DFT results

At the r²SCAN level, β-boric oxide (Cmc2₁, no. 36) shows an atomic volume of 7 Å³/atom. Experimentally, B2O3 (P3121) has a volume of 9.05 Å³/atom (diffraction).